Simulation summary

At the MS1 level, YHfPdCu (F-43m) shows a V/N of 19.1 Å³/atom.
Measurements on NiCl2 (R-3m) find a volume of 20.31 Å³/atom (diffraction). According to revPBE, CdCl2-type NiCl<sub>2</sub> (remark: it relaxed far from the starting structure) has a V/N of 28.6 Å³/atom.
At the DFT (r2SCAN) level, Al<sub>3</sub>C (P2<sub>1</sub>/c, no. 14) shows a V/N of 13.8 Å³/atom.
At the MACE-MPA-0 (machine-learned potential) level, ordered Hg<sub>0.75</sub>Zn<sub>0.25</sub>S<sub>0.75</sub>Se<sub>0.25</sub> (P3m1, no. 156) shows a V/N of 26.1 Å³/atom.
At the DFT (r2SCAN) level, K<sub>5</sub>TaO<sub>5</sub> (C2/c, no. 15) shows a V/N of 18.5 Å³/atom.
At the r2SCAN+U level, Ca<sub>4</sub>FeO<sub>5</sub> (C2/m, no. 12) shows a V/N of 13.0 Å³/atom.
At the DFT (r2SCAN) level, Ca2Pt4Zn3 (Cmce) shows a V/N of 17.6 Å³/atom.
According to r2SCAN+SOC, La<sub>2</sub>P (I4<sub>1</sub>/amd, no. 141) has a V/N of 34.3 Å³/atom.
When La3GaOS5 (Pnma) is measured, the volume is 21.67 Å³/atom (diffraction). According to HSEsol, orthorhombic La3GaOS5 (Pnma) has a V/N of 21.2 Å³/atom.
At the DFT (r2SCAN) level, Pt<sub>5</sub>In<sub>3</sub> (Cmmm, no. 65) shows a V/N of 16.9 Å³/atom.
Measurements on HfO2 (P21/c) find a volume of 11.53 Å³/atom (diffraction). At the DFT (r2SCAN) level, HfO2 (Pbcn) shows a V/N of 12.1 Å³/atom.
According to DFT (r2SCAN), Ta<sub>2</sub>NbW<sub>2</sub>V<sub>4</sub> (C2/m, no. 12) has a V/N of 15.5 Å³/atom.